| Crystal | Symmetry | System | Functional | Remark | Electronic specific heat coefficient [mJ/(mol K²)] | experiment |
|---|---|---|---|---|---|---|
| FeAl (iron monoaluminide) | #74 | at 2 GPa | PBEsol+DMFT | - | 22.68 | - |
| Co5Ru4Ni | P3m1 | - | PBEsol+DMFT | - | 85.73 | - |
| RhCuTe4 | #10 | +0.8% uniaxial strain along [100] | PBEsol+DMFT | - | 4.560 | - |
| V2Hf2C3 | #160 | - | PBEsol+DMFT | - | 12.537 | - |
| Co2Ir6Ni | #69 | - | PBEsol+DMFT | - | 54.981 | - |
| RuSi2 | #123 | - | PBEsol+DMFT | - | 1.857 | - |
| MnAl2Ge | #63 | -3% biaxial strain in the (010) plane | PBEsol+DMFT | - | 17.104 | - |
| Y3NiGa3Si2 | P-62m | - | PBEsol+DMFT | - | 9.387 | - |
| TiCo2Ga | #225 | +4.5% biaxial strain in the (001) plane, other dimensions held | PBEsol+DMFT | - | 22.560 | - |
| WV2 | #227 | - | PBEsol+DMFT | - | 4.248 | - |
| CaMgCo4 | #216 | - | PBEsol+DMFT | - | 123.84 | - |
| VRhAuZn | #119 | - | PBEsol+DMFT | - | 53.64 | - |
| MoPtCo6 | P4/mmm | - | PBEsol+DMFT | - | 64.336 | - |
| Sr2Fe2BiPN | #8 | - | PBEsol+DMFT | - | 21.063 | - |
| Pd2Co3In3 | P-62m | - | PBEsol+DMFT | - | 241.28 | - |
| Ru3Ga | #221 | on the lattice of Fe3Ga | PBEsol+DMFT | - | 15.256 | - |
| ZrNiBi | #63 | - | PBEsol+DMFT | - | 4.428 | - |
| Ta4Ti2C3 | #157 | - | PBEsol+DMFT | - | 18.900 | - |
| Ca3Cu2O4Br2 | #139 | 2D form, 1 layer | PBEsol+DMFT | - | 19.13 | - |
| Y2Ni2Cu3 | #12 | (100)-oriented surface, 4.4 Å film | PBEsol+DMFT | - | 7.280 | - |
| Hf6CoGa2 | #189 | at 8 GPa | PBEsol+DMFT | - | 25.758 | - |
| MoPt | Pmma | -1.5% biaxial strain in the (001) plane | PBEsol+DMFT | - | 3.676 | - |
| Pd3NiZn2 | #123 | - | PBEsol+DMFT | - | 26.484 | - |
| NbAg2 | #191 | - | PBEsol+DMFT | - | 2.328 | - |
| Sc2FeZnB | #12 | - | PBEsol+DMFT | - | 13.635 | - |
| GdRuSi | #129 | - | PBEsol+DMFT | - | 4.794 | - |
| beta-Mn-type Mo3Al2C | - | - | PBEsol+DMFT | - | 7.998 | Sommerfeld coefficient = 18.66 mJ/(mol K²) (above 5.5 K, by relaxation calorimetry, on a polycrystal) |
| TaRhNiCu | I-4m2 | - | PBEsol+DMFT | - | 4.468 | - |
| TiAg2Al | #225 | - | PBEsol+DMFT | - | 6.076 | - |
| HfZr2Ni4Ge2Si2 | Immm | - | PBEsol+DMFT | - | 8.04 | - |
| WFeRu6 | #123 | +2.25% shear strain between [001] and [110] | PBEsol+DMFT | not the ground state | 38.792 | - |
| NaCuNiSe2 | Cm | - | PBEsol+DMFT | - | 15.105 | - |